gray arsenic [R-3m] by BLYP (remark: it relaxed far from the starting structure; from a calculation that gave no moduli) => elastic constant C11 46.1 GPa, elastic constant C12 8.6 GPa, elastic constant C13 0.0 GPa, elastic constant C33 0.1 GPa, elastic constant C44 0.0 GPa, elastic constant C66 18.8 GPa; vs measured: C11 130 GPa (trigonal, single crystal, 298 K), C12 30.3 GPa (single crystal, ultrasonic pulse echo), C13 62.3 GPa (295 K, quoted from Pace et al.), C33 59.11 GPa (295 K, quoted from Pace et al.), C44 22.5 GPa (trigonal, single crystal, 298 K), C66 50 GPa (single crystal, ultrasonic pulse echo)
PdGaSn [R3m] by PET-OMat-S (machine-learned potential) => elastic constant C11 78.18 GPa, elastic constant C12 65.43 GPa, elastic constant C13 49.22 GPa, elastic constant C33 130.0 GPa, elastic constant C44 -15.65 GPa
Cu3NO3Se [R3c] by MACE-MPA-0 (machine-learned potential) => elastic constant C11 51.00 GPa, elastic constant C12 39.19 GPa, elastic constant C13 38.79 GPa, elastic constant C33 88.59 GPa, elastic constant C44 -13.43 GPa